Calculated properties

[DFT-LDA] zinc-blende CdSe (space group F-43m), -1.5% biaxial strain in the (111) plane: mean atomic volume = 27 Å³/atom; vs experimental value: unstrained CdSe (P63mc): volume 28.05 Å³/atom (diffraction)
[rMS-RPBEl] TaTiSi4 (space group Cm) (remark: doubtful: it includes the strain energy of another functional's geometry): E_f = -0.1 eV per atom
[r²SCAN + spin-orbit coupling] Mg2B24C (space group P-4n2), free carriers (electrons): maximum PF/τ at room temperature with a Seebeck coefficient of at least 100 μV/K in magnitude = 6.1 ×10¹⁰ W/(m K² s), maximum PF/τ at 600 K with a Seebeck coefficient of at least 100 μV/K in magnitude = 22 ×10¹⁰ W/(m K² s)
[r²SCAN] Rb2Li2PuO6 (space group R-3m): avg. Bader vol. (Rb) = 24.8 Å³, avg. Bader vol. (Li) = 3.5 Å³, avg. Bader vol. (Pu) = 12.3 Å³, avg. Bader vol. (O) = 17.4 Å³
[r²SCAN] CrRh4Ir (space group Cmmm): interband contribution to ε2 at 3 eV = 21, interband contribution to ε2 at 5 eV = 5.0
[r²SCAN+rVV10 with HSE06 band edges] Cu2GeTe3(010) (Imm2)/GeO2(100) (P4_2/mnm) Schottky contact (remark: this method failed a lab check: a barrier's change between two metals on one substrate): electron Schottky barrier = -0.116 eV, hole Schottky barrier = 3.87 eV
[GGA-PBEsol] La9Ga4 (space group I4/m), (101) facet, 4.7 Å thick layer: workfunction = 2.8 eV
[r²SCAN+U+rVV10] C6H10BaNiO11 (space group Cc): conduction-band density-of-states effective mass = 8.4 mₑ, conduction band effective density of states Nc at room temperature = 6.2e+20 per cm³, E(next same-spin CB) − E(lowest CB) = 0.00 eV, spin splitting between the conduction band edges = 0.04 eV, density of states effective mass of holes = 16 mₑ, NV (300 K) = 1.7e+21 per cm³
[r²SCAN] rutile TiO2 (space group P42/mnm), vacancy of O next to interstitial H (remark: sensitive to the host's soft mode; v_O–H_i(+3) may not be converged; the atom fills the vacancy): (3+/1+) charge transition level above the VBM = 1.84 eV
[r²SCAN+rVV10] C8H4Cl2N2 (space group C2/c): electron effective mass m* = 4.30 mₑ
[PET-OMat-S (machine-learned potential)] ScRh2CuB (space group P4/mmm): c44 = 14.10 GPa, Poisson's ratio (Hill) = 0.364
[r²SCAN] Mg2SiO4 (space group Fd-3m), at T = 300 K: cutoff frequency for 50% of the phonon heat transport = 141 cm-1, cutoff frequency for 90% of the phonon heat transport = 325 cm-1
[r²SCAN+U+rVV10] C7H9CoNO7 (space group P-1): electron effective mass m* = 11.00 mₑ
[the Wannier-Mott model (on r²SCAN's masses and permittivity)] BaGa2SiSe6 (space group P1) (remark: by the Wannier-Mott model): computed Eb of the optical-gap exciton = 0.19 eV
[r²SCAN + spin-orbit coupling] MgZnO2 (space group R-3m), free carriers (electrons): (PF/τ)_max (300 K) = 2.3 ×10¹⁰ W/(m K² s), (PF/τ)_max (600 K) = 6.3 ×10¹⁰ W/(m K² s), (PF/τ)_max (900 K) = 11 ×10¹⁰ W/(m K² s)
[GGA-PBEsol] Fe5CoRh2 (space group I4/mmm), ε_biax = -1.5% in the (001) plane: electronic density of states near the Fermi level (within about 0.2 eV) = 0.708 states/eV per atom, spin polarization ratio near the Fermi energy = -50.43 %, largest on-site spin moment = 2.866 μB, strain-induced change in total energy = 5.097 meV per atom, average in-plane stress (tensile positive) = -4.127 GPa
[r²SCAN+DMFT at 600 K with a fixed double counting, paramagnetic] MgFe2Ir4Al (space group P4/mmm), double counting: fixed, kelvin: 600: computed paramagnetic-phase band gap from dynamical mean-field theory = 0.0 eV, largest DMFT instantaneous local moment m_inst along the spin quantisation axis = 2.93 μB
[r²SCAN+rVV10] C16H14N2O4 (space group P-1): E_f = -0.2 eV per atom
[r²SCAN+rVV10] Bi2MgS4 (space group R-3m): abs(CQ) for Bi = 21.1 MHz, highest nuclear quadrupole resonance frequency of bismuth = 3.52 MHz
[TASK] Ac2SeTeBr2 (space group P-3m1): direction-averaged hole mass mh (harmonic mean) = 0.428 mₑ
[GGA-PBEsol] In4Al2NSbAs4 (space group Pm): softest optical mode frequency at q = 0 (negative if unstable) = 31.95 cm-1
[BLYP] HfPd6Al (space group Amm2) (remark: doubtful: it includes the strain energy of another functional's geometry): E_f = -0.7 eV per atom
[r²SCAN + spin-orbit coupling] Ge2As2Te5 (space group P-3m1), hole transport (remark: The undoped crystal's own electrons and holes change the coefficient by 10 μV/K or more up to 10¹⁸ per cm³ at 300 K, up to 10¹⁹ at 600 K and up to 10²⁰ at 900 K, and the second set's often at heavier doping and lower temperature too. Those values hang on the gap, and on giving electrons and holes the same relaxation time. r2SCAN usually makes a gap too narrow. HSE06 gives these bands a gap of 0.37 eV): Seebeck coefficient S at room temperature and doping concentration 1e+18 cm⁻³ = 395 μV/K, Seebeck coefficient S at room temperature and doping concentration 1e+19 cm⁻³ = 289 μV/K, Seebeck coefficient S at room temperature and doping concentration 1e+20 cm⁻³ = 146 μV/K, Seebeck coefficient S at room temperature and doping concentration 1e+21 cm⁻³ = 44 μV/K
[r²SCAN] Yb3AlO (space group Pm-3m): maximum local magnetic moment = 0.26 μB, magnetization = 0.10 T, absolute value of the spin polarization at EF = 91 %, energy gain of the FM state over the most stable alternative spin configuration = 6 meV per magnetic atom
[r²SCAN+rVV10] RbNdS2 (space group R-3m): mean on-site interatomic force constant (IFC) for Rb = 38 N/m, mean on-site interatomic force constant (IFC) for Nd = 128 N/m, mean on-site interatomic force constant (IFC) for S = 87 N/m
[r²SCAN] K3Cd2SbO6 (space group C2/m): mean atomic volume = 15 Å³/atom
[r²SCAN] YAgOTe (space group P4/nmm), at T = 300 K: median phonon group velocity (heat-carrying modes, minimum-κ direction) = 1.6 km/s, median relaxation time τ of the heat carriers in the most thermally resistive direction = 7.9 ps
[r²SCAN+rVV10] film of Zr2Se(100) (Pnnm) on TiRe(111) (Pm-3m): interface separation energy = 3.07 J/m^2, minimum distance across the interface d_min = 2.45 Å, contact potential difference (CPD) = -0.45 eV
[GGA-PBEsol] Ge4SSe2Te (space group P4/mmm): softest optical mode frequency at q = 0 (negative if unstable) = -116.4 cm-1
[r²SCAN] Sr3AgO4 (space group P4/mmm): mean local plus induced spin moment per Ag atom = 0.98 μB
[r²SCAN] Cd3Zn2STe4 (space group R3m) (remark: without LO-TO splitting): ω_max(Γ) = 300 cm-1
[HSE] ScTeS (space group Cmcm), neutral tellurium antisite on the scandium site, 36 atoms/cell: electronic density of states near the Fermi level (within about 0.4 eV) = 0.143 states/eV per atom